At the r2SCAN meta-GGA level, Ga3Rh4MgLa2 [P-4m2, tetragonal] shows a minimum rhodium–gallium bond distance d_min of 2.48 Å, a minimum magnesium–rhodium bond distance d_min of 2.58 Å and a minimum lanthanum–rhodium bond distance d_min of 3.25 Å.

According to HSEsol+SOC, Al3PtTa2 [R-3m, rhombohedral] has a calculated bandgap energy of 0.00 eV.

In experiments on Xe (Fm-3m) at ambient pressure, the band gap is 9.33 eV (limit of the j=3/2 exciton series). According to EV93, xenon [P63/mmc, hexagonal] (at a pressure of 4.5 GPa) has a calculated bandgap energy of 7.52 eV.

At the r²SCAN+rVV10 level, DyTlS2 [R-3m, rhombohedral] shows a Pugh's ductility index (B/G) of 1.75, a longitudinal wave speed c_L of 3.68 km/s, a speed of sound (transverse waves) of 2.10 km/s, a mean sound velocity v_m of 2.33 km/s, a Debye characteristic temperature of 235 K and a κ_min of 0.50 W/m·K.